Simulation summary

r2SCAN+rVV10 predicts that Fr2CeI4Br2 (space group Imm2, No. 44) has a net magnetic moment of 0.00 μB per atom.
r2SCAN gives Sr2GaAlSi2 (space group Pmm2, No. 25) a net magnetic moment of 0.00 μB per atom.
r2SCAN+rVV10 predicts that Ta4SiSb2I2 (space group C2/m, No. 12) has a net magnetic moment of 0.00 μB per atom.
HSE06 gives LaInTe2 (space group Pmmn) a net magnetic moment of 0.00 μB per atom.
r2SCAN gives LiAlS4 (space group P21/c, No. 14) a net magnetic moment of 0.00 μB per atom.
r2SCAN predicts that La3Eu2Pb3 (space group P63/mcm) has a net magnetic moment of 0.12 μB per atom.
optB86b-vdW gives Mg2In2SeS4 (space group P-3m1, No. 164) a net magnetic moment of 0.00 μB per atom.
HSE06 predicts that Li2CdSnTe4 (space group I-42m, No. 121) has a net magnetic moment of 0.00 μB per atom.
r2SCAN gives Nd2Ti4O11 (space group C2/c, No. 15) (remark: 4f moments left out) a net magnetic moment of 0.00 μB per atom.
r2SCAN gives RhSn (space group P6/mmm, No. 191) a net magnetic moment of 0.00 μB per atom.
r2SCAN predicts that Rb2NiF4 (space group I4/mmm, No. 139) has a net magnetic moment of 0.00 μB per atom.
r2SCAN gives ZrP2 (space group Pnma, No. 62) a net magnetic moment of 0.00 μB per atom.
r2SCAN+rVV10 predicts that RbGdSiS4 (space group P21) (remark: the magnetic order is undecided) has a net magnetic moment of 0.00 μB per atom.
r2SCAN gives MgOs2O6 (space group P312, No. 149) a net magnetic moment of 0.00 μB per atom.
r2SCAN+rVV10 gives PdReCl6 (space group R-3, No. 148) a net magnetic moment of 0.00 μB per atom.
In experiments on SrCoO3 (Pm-3m), the saturation moment per atom is 0.5 μB (cubic perovskite). r2SCAN gives cubic perovskite SrCoO3 (space group Pm-3m) a net magnetic moment of 0.57 μB per atom.